Calculated properties

With HSE, we obtain for Ga3SbTe2 (P3m1) a theoretical direct band gap of 0.66 eV.
Calculations on Li8SnO6 (octalithium stannate) (R-3) with HSE yield a theoretical direct band gap of 5.96 eV.
Calculations on NbNaO2 (P63/mmc) with HSE yield a theoretical direct band gap of 2.45 eV, a crystallographic density Dx of 5.68 g/cm3 and a formation energy ΔEcp relative to the most competing phases of -95 meV atom⁻¹.
Calculations on Zn4RbAs3 (P4/mmm) with HSE yield a theoretical direct band gap of 0.69 eV. Experiment gives it a band gap of 0.58 eV (polycrystal, Arrhenius fit of intrinsic resistivity above 595 K).
Calculations on TiMnBr5 (C2/m) with r2SCAN+U+rVV10 yield a theoretical direct band gap of 1.98 eV.
Calculations on ordered Rb0.5Na0.5CuO2 (Pmmn) with HSE yield a theoretical direct band gap of 3.18 eV.
With HSE, we obtain for AuCs2H (P4/mmm) a theoretical direct band gap of 2.27 eV.
Calculations on RbCoO2 (I-42d) with HSE yield a theoretical direct band gap of 2.78 eV.
Calculations on Cu3BS3 (Cc) with HSE yield a theoretical direct band gap of 2.57 eV.
Calculations on ordered Na0.25Li0.75MnF5 (I41/a) with HSE yield a theoretical direct band gap of 4.08 eV.
Calculations on K3SbO4 (P2/c) with GGA-PBE yield a theoretical direct band gap of 1.98 eV.
Calculations on GaCuI4 (I-42m) with HSE yield a theoretical direct band gap of 2.67 eV.